Experimental results

MnSe (P63mc, 4 atoms per cell, diffraction) | measured | unit cell volume 98.79 Å³, or 24.70 Å³ per atom
KIO4 (H0_4 type, I41/a, 24 atoms per cell) | measured | unit cell volume 420 Å³, or 17.50 Å³ per atom
K2ZnGeO4 (Pca21, Z = 8, powder XRD) | measured | unit cell volume 975.6 Å³, or 15.24 Å³ per atom
H10C4NCl (Pnma, 64 atoms per cell, 200 K, diffraction) | measured | unit cell volume 623.5 Å³, or 9.74 Å³ per atom
ThCu3Mn4O12 (cubic perovskite-like, Im-3, Z = 2, X-ray powder diffraction) | measured | unit cell volume 398.5 Å³, or 9.96 Å³ per atom
La3TiBi5 (P63/mcm, 18 atoms per cell, 293 K, X-ray powder diffraction) | measured | unit cell volume 526.6 Å³, or 29.26 Å³ per atom
Cs2HfI6 (K2PtCl6 type, Fm-3m, 36 atoms per cell) | measured | unit cell volume 1565 Å³, or 43.46 Å³ per atom
YbZnSn (P63mc, 6 atoms per cell, X-ray diffraction) | measured | unit cell volume 139.8 Å³, or 23.31 Å³ per atom
MnSb2O6 (P321, Z = 3, diffraction) | measured | unit cell volume 317.2 Å³, or 11.75 Å³ per atom
LaSeF (P4/nmm, 6 atoms per cell, powder XRD) | measured | unit cell volume 122.9 Å³, or 20.48 Å³ per atom
LiNbO2 (P63/mmc, 8 atoms per cell, diffraction) | measured | unit cell volume 77.28 Å³, or 9.66 Å³ per atom
C5H8ClN2O4 (P-1, 40 atoms per cell, 291 K, diffraction) | measured | unit cell volume 400.9 Å³, or 10.02 Å³ per atom
YPdBi (half-Heusler C1b, F-43m, 12 atoms per cell, powder XRD) | measured | unit cell volume 292.5 Å³, or 24.37 Å³ per atom
ReH8C4Cl4O2 (C2/c, Z = 8, 193 K, diffraction) | measured | unit cell volume 2034 Å³, or 13.38 Å³ per atom
C7H9AuN4S2 (P-1, Z = 2, 100 K, diffraction) | measured | unit cell volume 569.7 Å³, or 12.39 Å³ per atom
B2Pb4SO10 (P21/c, 68 atoms per cell, 294 K, diffraction) | measured | unit cell volume 989.1 Å³, or 14.55 Å³ per atom
MnSbPt (F-43m, Z = 4, diffraction) | measured | unit cell volume 237.8 Å³, or 19.81 Å³ per atom
CuSb6S2O16 (P-1, Z = 1, 293 K, diffraction) | measured | unit cell volume 364.4 Å³, or 14.58 Å³ per atom
Li3P (P63/mmc, Z = 2, diffraction) | measured | unit cell volume 119.3 Å³, or 14.92 Å³ per atom
N4H20CoC6O4S2Cl (Fdd2, Z = 8, 296 K, diffraction) | measured | unit cell volume 2823 Å³, or 9.29 Å³ per atom
CaV2P2H8O14 (P1, 27 atoms per cell, diffraction) | measured | unit cell volume 253.9 Å³, or 9.40 Å³ per atom
C6ON2S4F (Cmc21, Z = 4, 293 K, diffraction) | measured | unit cell volume 794.4 Å³, or 14.19 Å³ per atom
VRe2O9 (Cmc21, 48 atoms per cell, 293 K, diffraction) | measured | unit cell volume 740.7 Å³, or 15.43 Å³ per atom
HfB2 (P6/mmm, 3 atoms per cell, powder, 300 K, X-ray diffraction) | measured | unit cell volume 29.73 Å³, or 9.91 Å³ per atom
MgNiGe (Pnma, Z = 4, 293 K, diffraction) | measured | unit cell volume 183 Å³, or 15.25 Å³ per atom
Sr2CoCu2Se2O2 (I4/mmm, Z = 2, 298 K, diffraction) | measured | unit cell volume 300.9 Å³, or 16.72 Å³ per atom
HfNiSn (AgAsMg type, F-43m, Z = 4, powder) | measured | unit cell volume 225.1 Å³, or 18.76 Å³ per atom
Ce3Bi4Pt3 (cubic Y3Sb4Au3 type, I-43d, 40 atoms per cell, XRD) | measured | unit cell volume 1015 Å³, or 25.38 Å³ per atom
Ir3Zr (Cu3Au type, Pm-3m, 4 atoms per cell) | measured | unit cell volume 61.3 Å³, or 15.33 Å³ per atom
U3Ni2O9F16 (P63/mmc, 60 atoms per cell, 193 K, diffraction) | measured | unit cell volume 915 Å³, or 15.25 Å³ per atom
RbNd2CuS4 (Cmcm, 32 atoms per cell, 153 K, X-ray diffraction) | measured | unit cell volume 794.3 Å³, or 24.82 Å³ per atom
NpB2C (ThB2C type, R-3m, hexagonal axes, 36 atoms per cell) | measured | unit cell volume 397.9 Å³, or 11.05 Å³ per atom